Simulation summary

With r2SCAN meta-GGA, we obtain for EuAg2GaGe (No. 107) an average volume per atom of 20.8 Å³/atom.
With MACE-MPA-0 (machine-learned potential), we obtain for InGa2BAs4 (No. 115) an average volume per atom of 22.5 Å³/atom.
With r2SCAN meta-GGA, we obtain for AgGa4Al7 (No. 164) an average volume per atom of 16.4 Å³/atom.
Calculations on Pb2LiCuS2F2 (P-4m2) with CHGNet 0.3.0+D3(BJ) (machine-learned potential) yield an average volume per atom of 16.6 Å³/atom.
Calculations on Mn2Co3Zn (No. 164) with GGA-PBEsol yield an average volume per atom of 11.0 Å³/atom.
Calculations on LuAu3As2 (No. 12) (at 2.5 GPa) with PET-OMat-S (machine-learned potential) yield an average volume per atom of 20.0 Å³/atom.
With mBEEF, we obtain for ZrNbAl (No. 139) an average volume per atom of 19.1 Å³/atom.
With r2SCAN meta-GGA, we obtain for Al8N2P4SbAs (No. 38) an average volume per atom of 18.5 Å³/atom.
Calculations on CaP4O11 (No. 14) with r2SCAN meta-GGA yield an average volume per atom of 15.2 Å³/atom.
With r²SCAN+rVV10, we obtain for CeAgBr4 (No. 10) an average volume per atom of 31.4 Å³/atom.
With PBEsol+D4+SOC, we obtain for Na2ThP2 (No. 164) an average volume per atom of 23.6 Å³/atom.
Calculations on Ba2LaRh (P4/nmm) with PET-OMat-S (machine-learned potential) yield an average volume per atom of 43.2 Å³/atom.
With r2SCAN meta-GGA, we obtain for ZrPdZn (No. 194) an average volume per atom of 16.6 Å³/atom.
Calculations on ScRuAs (No. 46) with r2SCAN meta-GGA yield an average volume per atom of 16.1 Å³/atom.
Calculations on Ta3Sn (No. 63) with vdW-DF-C09 yield an average volume per atom of 18.6 Å³/atom. Experimentally, Ta3Sn (Pm-3n) has a volume of 18.36 Å³/atom (diffraction).
Calculations on Ga2B2AsSb3 (No. 160) with r2SCAN meta-GGA yield an average volume per atom of 21.8 Å³/atom.
Calculations on Heusler TiCu2Al (+1.2% biaxial strain in the (111) plane) with EAM (force field) yield an average volume per atom of 14.8 Å³/atom. As measured, unstrained TiCu2Al (Fm-3m) has a volume of 13.66 Å³/atom (diffraction).
With r²SCAN+rVV10, we obtain for CsC7Bi3 (No. 174) an average volume per atom of 23.3 Å³/atom.
Calculations on K5CuO2(CO3) (No. 39) with r2SCAN meta-GGA yield an average volume per atom of 20.2 Å³/atom.
With r2SCAN meta-GGA, we obtain for Ag3F4 (No. 176) an average volume per atom of 15.3 Å³/atom.
With PET-OMat-S (machine-learned potential), we obtain for Au2AgGa2 (No. 164) an average volume per atom of 19.4 Å³/atom.
With OFR2, we obtain for Y2Ni2Ga (No. 71) (+1.5% biaxial strain in the (001) plane) an average volume per atom of 18.2 Å³/atom.
Calculations on antifluorite Rb2S with r²SCAN+rVV10 yield an average volume per atom of 38.1 Å³/atom. Experiment gives it a volume of 37.31 Å³/atom (diffraction).
With r²SCAN+rVV10, we obtain for CsNdS4 (No. 125) an average volume per atom of 26.6 Å³/atom.